Calculated properties

## Cu5Si (P-62m), (11-20) surface, ending in Cu2Si over 3 Cu
r²SCAN results
work function Φ: 4.80 eV

## tetragonal VNi₁₅Sn₄ (P4/mmm, #123)
r²SCAN results
V_zz(V): 1.40 ×10²¹ V/m²
V-site field-gradient asymmetry parameter: 0.00
abs(C_Q) for V: 1.76 MHz
highest ν_NQR(V): 0.378 MHz

## tetragonal Ti₂Ta₂Co (I4/mmm, #139), neutral Ta_Co defect, 25-atom supercell
r²SCAN results
average DOS within approximately ±0.4 eV of the Fermi level: 1.019 states/eV per atom
spin polarization around the Fermi energy: 5.39 %
total spin magnetic moment of the cell: 0.803 μB
maximum atom-resolved spin moment: 1.082 μB

## triclinic FeCo₂NiPd (P-1, #2), P-1 ordered phase, 60% dissimilar pairs
PET-OMat-S (machine-learned potential) results
average volume per atom: 12.0 Å3/atom

## orthorhombic CsAuHgSe₂ (Cmme, #67)
HSE results
ρ_calc: 6.891 g/cm^3
avg. NN distance r_NN: 2.751 Å
unit cell dimension a: 7.070 Å
b-axis lattice constant: 14.12 Å
unit-cell edge length c: 6.647 Å
mean interatomic distance between selenium and its 3 nearest neighbouring atoms: 2.623 Å

## hexagonal MoCoGaC (P-6m2, #187)
RPA@r2SCAN results
formation energy from the elements: -0.02 eV/atom

## TlAuH2Cl8 (P-1)
r2SCAN+rVV10 results
calculated smallest direct band-gap energy E_g,dir: 1.90 eV
calculated band gap with SOC: 1.87 eV

## triclinic Mg₁₃Pt₂ (P-1, #2)
r²SCAN results
plasma frequency: 5.05 eV
rms Fermi velocity ⟨v_F²⟩^(1/2): 7.83 ×10⁵ m/s
ρ·λ: 16.2 ×10⁻¹⁶ Ω m²
ħω_p,min: 4.40 eV
largest principal plasma frequency: 5.66 eV
electrical resistivity times electron mean free path (ρ·λ) for transport along the best axis: 13.4 ×10⁻¹⁶ Ω m²

## monoclinic CuAl₂O₄ (Cm, #8)
r2SCAN+U results
average volume per atom: 9.4 Å3/atom
lab value: CuAl2O4 (Fd-3m): volume = 9.33 Å³/atom (diffraction)

## rhombohedral Ni₂CoGaO₆ (R3, #146), (0001) in-plane biaxial strain of +3%
GGA-PBEsol results
average volume per atom: 9.2 Å3/atom

## tetragonal TaAuZn₂ (P4mm, #99)
r²SCAN results
spectral reflectance R(λ) at 450 nm: 49 %
spectral reflectance R(λ) at 550 nm: 55 %
spectral reflectance R(λ) at 633 nm: 55 %
spectral reflectance R(λ) at 650 nm: 54 %

## CoB2O4 (C2/c)
r2SCAN+U results
stiffness matrix element C46: -28.2 GPa

## monoclinic Ca₂Ni₂Sn₃ (C2/m, #12)
r²SCAN results
shortest Ni–Sn bond length: 2.60 Å
shortest Ca–Ni bond length: 2.98 Å

## rhombohedral PaSc₃Ru₃ (R3m, #160)
r²SCAN results
average Bader volume per Pa atom: 23.4 Å^3
average Bader volume per Sc atom: 11.6 Å^3
average Bader volume per Ru atom: 25.1 Å^3

## Ca2RhNbO6 (P21/c)
r²SCAN results
Rh 4d PDOS per atom integrated over occupied states: 7.2
mean energy of the filled rhodium 4d states measured from the valence band edge: -2.44 eV
Nb 4d PDOS per atom integrated over occupied states: 2.6
mean energy of the filled niobium 4d states measured from the valence band edge: -5.03 eV
O 2p PDOS per atom integrated over occupied states: 5.0
mean energy of the filled oxygen 2p states measured from the valence band edge: -3.70 eV

## herzenbergite (SnS)
r2SCAN0 results
θ_Debye: 217 K
lab value: Debye temperature = 270 K (orthorhombic, 80 K)

## orthorhombic Ag₂GeO₄ (Fddd, #70)
r²SCAN results
V_zz(Ag): 6.45 ×10²¹ V/m²
Ag-site field-gradient asymmetry parameter: 0.27
V_zz(Ge): -3.02 ×10²¹ V/m²
Ge-site field-gradient asymmetry parameter: 0.94
abs(C_Q) for Ge: 14.3 MHz
highest ν_NQR(Ge): 2.21 MHz

## rhombohedral Ba₃Sr₃Lu₂Ir₂O₁₂ (R32, #155)
r²SCAN results
average volume per atom: 15.2 Å3/atom

## tetragonal SrLaPd₄Ge₄ (P4/mmm, #123)
r²SCAN results
modulus of rigidity: 39.2 GPa
Young's modulus E: 104 GPa
Poisson's coefficient ν: 0.32
ρ_calc: 7.96 g/cm^3
bulk modulus: 98.4 GPa
universal anisotropy index A^U: 0.34

## Ta₄AlC₃ MAX phase
r²SCAN results
Fermi-level density of states g(E_F) in the presence of SOC: 0.34 per eV per atom
cohesive energy including spin-orbit coupling: 7.72 eV/atom

## cubic La₆Mg₂₃Te (Fm-3m, #225)
r²SCAN results
Te 5p PDOS per atom integrated over occupied states: 4.3
occupied Te 5p band centre relative to E_F: -3.64 eV

## tetragonal MnGaSn(101) slab (I4/mmm, #139), terminated by a half layer of Ga over a half layer of Mn, a half layer of Ga and Sn
r²SCAN results
surface energy per unit area: 1.08 J/m2

## BaLa2Ag3 (P4/mmm)
r²SCAN results
unscreened Drude plasma frequency ħω_p: 4.09 eV
unscreened plasma energy (minimum over polarisation directions): 3.22 eV
lowest plasmon energy: 9.93 eV
localised surface plasmon Q factor (−ε_1/ε_2) for 633 nm light: 0.07
opaque-surface solar absorptance α_sol: 44 %
luminous transmittance T_lum for a 10 nm thin film: 42 %

## orthorhombic MgZn₂Sn₅O₈ (Pmm2, #25)
HSE results
calculated energy band gap: 1.78 eV

## cubic CsUO₃ (Pm-3m, #221)
r²SCAN results
maximum magnetic moment on an individual atom: 0.95 μB
saturation magnetisation μ_0M_s: 0.00 T
min(E_non-FM) − E_FM: -15 meV per magnetic atom

## cubic scandium dodecaboride (111) on MoSi2-type TaNi₂(110)
r2SCAN+rVV10 results
shortest nearest-neighbour distance across the interface: 2.03 Å

## orthorhombic CsHgNpTe₃ (Cmcm, #63)
r2SCAN+rVV10 results
N_V (300 K): 1.6e+19 cm^-3
VB1–VB2 splitting in the spin channel of the VBM: 0.00 eV
energy spacing ΔE between the α- and β-spin valence-band tops: 0.89 eV

## TiTaB2 (Pmc21)
GGA-PBEsol results
average volume per atom: 10.7 Å3/atom

## rhombohedral Ba₂CaWO₆ (R-3, #148)
r²SCAN results
effective mass of electrons: 0.90 m₀

## RbCuIn2Br8 (R-3)
r2SCAN+rVV10 results
effective mass of holes in the a–b plane: 12 m₀

## Li3PaBr8 (R-3m)
r²SCAN results
r2SCAN band gap before spin-orbit correction: 1.42 eV

## tetragonal La₂Rh₄IrSb₃ (P-4m2, #115)
r²SCAN results
total spin magnetic moment with spin-orbit coupling: 0.75 μB per formula unit